Net moment: calculated and measured

delafossite CuFeO2 (R-3m): calculated: HSE06 1.25 μB/atom; PBE+U 0 μB/atom; BEEF-vdW 1.208 μB/atom; r²SCAN+rVV10 0 μB/atom; r2SCAN 0 μB/atom; PBE 0 μB/atom; SCAN 1.249 μB/atom; r²SCAN+U+rVV10 0 μB/atom | measured: 1.25 μB (saturation moment per atom, delafossite, rhombohedral, powder, in a saturating field, 8 K, pulsed-field magnetization)
Ag2NiFeF7 (Imma): calculated: r2SCAN 0.273 μB/atom; r²SCAN+U 0.273 μB/atom; PBE+U 0.273 μB/atom | measured: 0.191 μB (saturation moment per atom, weberite type)
Ca3CoRhO6 (R-3c): calculated: r2SCAN 0.364 μB/atom; HSE06 0 μB/atom | measured: 0.3636 μB (saturation moment per atom, in a saturating field, field-induced saturation magnetisation)
half-Heusler MnRhSb: calculated: HSE06 1.307 μB/atom; PBEsol 1.067 μB/atom; LDA 1.033 μB/atom; WC 1.116 μB/atom; AM05 1.123 μB/atom; r2SCAN 1.223 μB/atom; vdW-DF2 1.057 μB/atom; PBE 1.123 μB/atom | measured: 1.21 μB (saturation moment per atom, C1_b half-Heusler)
Gd3NiSi2 (Pnma): calculated: r2SCAN 3.717 μB/atom | measured: 3.6 μB/atom (by magnetisation measurements, on an annealed sample)
VPt3 (Pm-3m): calculated: AM05 0.31 μB/atom; HSE06 0.379 μB/atom; PBEsol 0.313 μB/atom; r2SCAN 0.345 μB/atom; LDA (VWN) 0.309 μB/atom; revPBE 0.309 μB/atom; rSCAN 0.329 μB/atom; r²SCAN+SOC 0.343 μB/atom | measured: 0.0253 μB (saturation moment per atom, Cu3Au type, atomically ordered); 0.025 μB (saturation moment per atom, 4.2 K, high-field magnetization to 150 kOe)
B20 FeGe (P213): calculated: r2SCAN 0 μB/atom; BLYP 0.55 μB/atom; LDA 0 μB/atom; BEEF-vdW 0.575 μB/atom; vdW-DF-cx 0.515 μB/atom; r²SCAN+rVV10 1 μB/atom; HSE06 1.15 μB/atom; PBEsol 0.51 μB/atom | measured: 0.5 μB (saturation moment per atom, cubic B20)
EuC2 (C2/c): calculated: r2SCAN 0 μB/atom | measured: 2.233 μB (saturation moment per atom, ceramic, 2.5 K, vibrating sample magnetometry up to 14 T)
GdRh2 (Fd-3m): calculated: PBEsol 2.333 μB/atom; r2SCAN 2.343 μB/atom; LDA 2.337 μB/atom; vdW-DF2 2.32 μB/atom; HSE06 2.307 μB/atom; vdW-DF-cx 2.327 μB/atom; PBE 2.327 μB/atom; PBE0 2.327 μB/atom | measured: 2.27 μB (saturation moment per atom, cubic Laves); 2.343 μB (saturation moment per atom, magnetisation in fields up to 50 kOe); 2.33 μB/atom (roughly, by magnetic measurements)
UAsS (P4/nmm): calculated: LDA 0.709 μB/atom; PBE 0.793 μB/atom; r2SCAN 0.896 μB/atom; PBEsol 0.735 μB/atom; rVV10 0.836 μB/atom; OFR2 0.774 μB/atom; HSE06 0.896 μB/atom; HSE12s 0.88 μB/atom | measured: 0.39 μB (saturation moment per atom, 4.2 K, spontaneous moment from easy-axis magnetisation)
perovskite CuSeO3: calculated: r²SCAN+rVV10 0.2 μB/atom; r²SCAN+U 0.2 μB/atom; r²SCAN+U+rVV10 0.2 μB/atom; r2SCAN 0.2 μB/atom | measured: 0.14 μB (saturation moment per atom, powder, magnetometry); 0.16 μB (saturation moment per atom, powder, SQUID magnetometry in 1 T)
Mn3SnN antiperovskite: calculated: r²SCAN+rVV10 2.067 μB/atom; HSE06 2.739 μB/atom; HSEsol 2.705 μB/atom; r2SCAN 0 μB/atom; PBEsol 0.483 μB/atom; PBEsol+SOC 1.821 μB/atom; LDA 1.4 μB/atom; MS0 2.058 μB/atom | measured: 0.396 μB (saturation moment per atom, perovskite, ferromagnetic, per Mn atom)